formula & symmetry & system & theory & remark & result & experiment \\
\hline
NaInO2 & R-3m & temperature: 300 & Boltzmann equation in PET-MAD, on a structure that the potential relaxed and DFT didn't & - & MLIP-BTE ⟨κ_lat⟩ at 300 K 10.91 W/(m·K); maximum directional lattice thermal conductivity κ_lat at T = 300 K (BTE with MLIP force constants) 13.61 W/(m·K); lattice contribution to the thermal conductivity at 300 K, minimized over direction (Boltzmann equation, ML interatomic potential) 5.52 W/(m·K); ratio of maximum to minimum directional lattice thermal conductivity at 300 K from the Boltzmann transport equation with a machine learning interatomic potential 2.47; κL,avg (300 K, isotopically pure, BTE, MLIP) 10.93 W/(m·K); average phonon linewidth as a percentage of frequency at 300 K from a BTE calculation with a machine learning potential (MLP) 2.45 % & - \\
CaLa2Nb2O9 & No. 139 & - & LAK & doubtful: it includes the strain energy of another functional's geometry & formation energy from the elements -3.42 eV/atom & - \\
praseodymium arsenide (PrAs) & No. 225 & - & MS2 & - & lattice constant a 6.032 Å & a = 6.01 Å (NaCl type, 298 K) \\
Ni(NH3)4(NO2)2 & No. 12 & - & r2SCAN+U+rVV10 & - & E above hull 196 meV atom⁻¹; D_calc 1.97 g/cc & density 1.82 g/cm³ (trans, monoclinic, 295 K) \\
Ba3Fe2PtO9 & P63mc & - & DFT (r2SCAN) & - & magnetic moment per atom 0.00 μB/atom & - \\
Ca4RhPt & No. 15 & - & DFT (r2SCAN) & - & calculated electronic band gap 0.00 eV & - \\
FrAmO2(NO3)3 & No. 167 & - & DFT (r2SCAN) & - & opposite-spin valence band edge below the VBM 0.08 eV; energy separation between the spin-up and spin-down conduction band minima 0.83 eV & - \\
Pd2NiSn4 & No. 166 & under uniaxial strain of +4.5% in the [1-100] direction & DFT-PBEsol & - & density of states within about 0.2 eV of the Fermi energy 0.374 states/eV per atom; energy relative to the unstrained structure 9.120 meV atom⁻¹; stress along the uniaxial loading direction (positive for tension) 3.170 GPa & - \\
cubic ZnSe2(100) with a B1 HoAs(100) overlayer & - & - & r2SCAN+rVV10 & this method failed a lab check: work of separation & work of separation 0.677 J m⁻² & - \\
pilsenite (Bi4Te3) & No. 166 & - & r2SCAN+rVV10 & without LO-TO splitting & highest-frequency Γ mode without LO–TO splitting 138 1/cm & Bi4Te3 (R-3m): highest zone-centre phonon 132.2 cm⁻¹ (film, 50 nm, Raman) \\
Tl3CaCu2F9 & No. 5 & - & r2SCAN+U & - & calculated electronic band gap 2.71 eV & - \\
IAtCl2 & P-1 & at 0.5 GPa & HSE06+D3 & - & average volume per atom 36.1 Å³/atom & - \\
cubic potassium hexachlorotellurate & - & - & HSE06@PBE & - & calculated Eg (direct) 3.510 eV & - \\
Nb2Sb24O41 & No. 16 & - & DFT (r2SCAN) & - & D_calc 6.03 g/cc; E_hull (compound itself excluded from the hull) 103 meV atom⁻¹; cohesion energy 4.30 eV/atom & - \\
ammonium tetrafluoroaluminate (NH4AlF4) & No. 135 & - & r2SCAN+rVV10 & - & phonon free energy Fph(50 K) 176 meV atom⁻¹; phonon free energy Fph(100 K) 175 meV atom⁻¹; phonon free energy Fph(200 K) 169 meV atom⁻¹; phonon free energy Fph(298 K) 158 meV atom⁻¹; phonon free energy Fph(600 K) 97 meV atom⁻¹; phonon free energy Fph(1000 K) -26 meV atom⁻¹ & - \\
pyrochlore Bi2Sn2O7 & Fd-3m & -1% uniaxial strain along [110] & DFT (r2SCAN) & - & E_onset (α = 10 μm⁻¹) 4.015 eV; 589 nm reflectivity 17.15 %; n(589 nm) 2.414; absorption index k at 589 nm 0.000; n(193 nm) 2.114; absorption index k at 193 nm 2.035 & - \\